Computed values

cubic Ga₆Mg₁₆BaK₈F₄₈ [Fm-3m] by r²SCAN → ρ 3.57 g cm⁻³, decomposition energy (negative if stable) 83 meV atom⁻¹, atomisation energy per atom 4.56 eV atom⁻¹
wurtzite MgSe [P6₃mc], Mg-site Hf (Hf(Mg)), 1 of 24 replaced by SevenNet-l3i5 (machine-learned potential) → ΔE_sub 0.78 eV
triclinic C₁₄H₂₀CoCuN₄O₁₂ [P-1], (10-2) surface plane, outermost layer half a plane of H₂O₂, subsurface H by r2SCAN+rVV10 → filled surface-state position with respect to the VB maximum 0.31 eV, scalar surface stress ½ Tr f (positive if tensile) 0.2 N/m
tetragonal HfScN₂ [P4/mmm] by GGA-PBEsol → ΔE_f -2.06 eV atom⁻¹
rhombohedral Al₂Mo₃W₃ [R32], neutral Mo vacancy (V(Mo)), supercell of 32 atoms by GGA-PBEsol → density of states within about 0.4 eV of the Fermi energy 0.495 states/eV per atom
C20H32Cl2CuN4O12 [P-1] by r2SCAN+rVV10 → Cu magnetic moment 0.75 μ_B
rhombohedral KZr₂P₃O₁₂ [R-3c], at 300 kelvin by r²SCAN → κ-weighted median phonon speed 2.4 km s⁻¹
tetragonal Zn₂Zr₃Hf [P4/mmm] by r²SCAN → bare Drude plasma energy 3.35 eV, lowest principal unscreened plasma frequency 1.89 eV, ħω of the lowest plasmon 15.90 eV, Q_LSP (−ε′/ε″) at 633 nm 0.19, solar absorptance at zero transmittance 41 %, visible transmittance T_vis at a film thickness of 10 nm 25 %
InGaMo2O8 [P-3m1] by HSE → calculated min. direct gap 4.12 eV, calculated band gap with SOC 4.10 eV
triclinic Cd₂P₂O₇ [P-1] by r²SCAN → hole effective mass along a direction 6° from [110] 1.7 m₀, hole effective mass along a direction 6° from [1−10] 3.1 m₀, hole effective mass at 3° from the normal to the ab plane 14 m₀
TlZnPdF6 [Imma] by r2SCAN shifted to the HSE06 gap → calculated absorption onset relative to the band gap 0.47 eV, optical absorption edge at 10 μm⁻¹ (direct transitions only) 3.20 eV, α at 589 nm (direct transitions only) 0.00 per μm, maximum theoretical PV efficiency for a 0.5-micrometer-thick absorber (direct absorption only) 3.6 %
Pb3SnTe4 [Pm-3m], Sn 3d core level, reference: white tin, in space group 141 by r²SCAN → initial-state component of the XPS chemical shift 0.61 eV
trigonal AlGaNi₄La₂ [P-3m1] by r²SCAN → main component V_zz of the EFG tensor at La -9.73 ×10²¹ V/m², lanthanum electric field gradient (EFG) asymmetry parameter 0.00, absolute value of the nuclear quadrupole coupling constant of lanthanum 48.5 MHz, highest-frequency La NQR line 10.4 MHz, main component V_zz of the EFG tensor at Ga 11.6 ×10²¹ V/m², gallium electric field gradient (EFG) asymmetry parameter 0.00
orthorhombic CsV₂O₁₃I₃ [Ima2] by HSE → calculated bandgap 2.71 eV
cubic In₂Sc₆CO [Fm-3m] by r²SCAN → ω_p 2.91 eV, rms electron group velocity at E_F 3.50 ×10⁵ m/s, interconnect figure of merit ρλ 20.3 ×10⁻¹⁶ Ω m²
rhombohedral ZnPd₂Sc₄ [R-3m] by r²SCAN → main component V_zz of the EFG tensor at Pd 1.00 ×10²¹ V/m², palladium electric field gradient (EFG) asymmetry parameter 0.00, absolute value of the nuclear quadrupole coupling constant of palladium 16.0 MHz, highest-frequency Pd NQR line 4.81 MHz, main component V_zz of the EFG tensor at Zn -0.20 ×10²¹ V/m², zinc electric field gradient (EFG) asymmetry parameter 0.00
rhombohedral Pb₃Mg₂S₃Se₂ [R3m], (11-20) surface plane, 8.1 Å slab by HSE (remark: doubtful: the cells may differ in a second way, such as a distortion that only some of them made, so their differences needn't come from the stated change) → calculated bandgap 2.54 eV
tetragonal Cu₄Ti₃ [I4/mmm] by LAK → density of states within about 0.2 eV of the Fermi energy 0.342 states/eV per atom, spin polarization near the Fermi level -7.33 %, maximum spin magnetic moment on a single atom 0.383 μ_B; vs experiment: ordered moment 0.17 μB (single crystal, for Ti, 5 K, single-crystal neutron diffraction)
Na2Ba3HgPo2Te2 [P4/nmm] by r2SCAN+rVV10 → bulk modulus B_0 26 GPa
orthorhombic Cu₇Ca₃Ge₄ [Imm2] by r²SCAN → imaginary part of the interband dielectric function at 0.5 eV 41, imaginary part of the interband dielectric function at 0.75 eV 31, imaginary part of the interband dielectric function at 1 eV 23, imaginary part of the interband dielectric function at 1.25 eV 26, imaginary part of the interband dielectric function at 1.5 eV 31, imaginary part of the interband dielectric function at 2 eV 19
cubic BiLi₃ by r²SCAN → average on-site IFC (Li) 32 N/m, average on-site IFC (Bi) 68 N/m
monoclinic Sn₃In₂Br₈ [C2/m] by r2SCAN+rVV10 → distance to the convex hull 72 meV atom⁻¹, atomisation energy per atom 2.86 eV atom⁻¹, ρ 4.40 g cm⁻³, E_form (SOC) -0.729 eV atom⁻¹
Tl2GeSe3 [P-1], Tl vacancy, site 2i at 0.25 0.18 0.89 by r2SCAN+rVV10 with HSE06 band edges → charge-state transition level (0/1-) referenced to the VBM 0.02 eV, charge-state transition level (0/1-) under the CBM 1.58 eV
cubic In₂O₃, vacancy-Mg pair (V(In)–Mg(In)) by PBE0 (remark: Mg_In–v_In(-4) may not be converged) → complex binding energy for Mg(In)¹⁻ + V(In)³⁻ -> (Mg(In)–V(In))⁴⁻ (positive = bound) -1.04 eV
rhombohedral BeZnTe₂ [R3m] by r2SCAN+rVV10 → shear modulus 32 GPa, Young's modulus E 80 GPa
amorphous Zr51Mo49 by r²SCAN (remark: a learned potential made the glass; this method failed its lab check) → κ_e + κ_ph at 300 K 6.29 W/m·K, 300 K electronic heat conductivity λ_e 5.61 W/m·K, phonon thermal conductivity at 300 K 0.68 W/m·K
monoclinic MoTa [C2/m], (100) surface plane, 7.9 Å slab by r²SCAN → specific surface energy 3.13 J/m2
MgScIr4 [F-43m], +1% uniaxial strain along [111], other dimensions held by r2SCAN+SOC → density of states within about 0.2 eV of the Fermi energy 0.882 states/eV per atom
BeSnP2 [P-4m2], temperature: 300, grain: 20 by r²SCAN → r2SCAN-BTE phonon thermal conductivity at 300 K, maximised over all directions 51.26 W/m·K, isotopically pure average lattice thermal conductivity at 300 K (r2SCAN, BTE) 52.51 W/m·K, 4-phonon to total scattering rate ratio for heat-carrying modes (phonon BTE, r2SCAN, 300 K) 5.7 %, phonon mean free path at which the normalized cumulative κ_L reaches 0.5 (BTE with r2SCAN, T = 300 K) 172.2 nm, aa component of the lattice thermal conductivity tensor at 300 K (BTE with r2SCAN force constants) 51.26 W/m·K, b-axis κ_l at T = 300 K obtained by solving the BTE with the r²SCAN functional 51.26 W/m·K
triclinic SrCuZnP₂O₈ [P-1] by r2SCAN+U+rVV10 → ρ 4.52 g cm⁻³, decomposition energy (negative if stable) -2 meV atom⁻¹
wolframite-type MgWO4 [P2/c] by r2SCAN, under hydrostatic pressure → bulk modulus B_0 151 GPa; vs experiment: bulk modulus 160 GPa (wolframite, powder, high-pressure x-ray diffraction)
rhombohedral Al₃Ag₆Ca₂ [R-3c] by r²SCAN → volume-normalised absorption cross-section of a small spherical particle in water over 400–700 nm 22 μm²/μm³, volume-normalised absorption cross-section of a small spherical particle in water over 700–1350 nm 4.0 μm²/μm³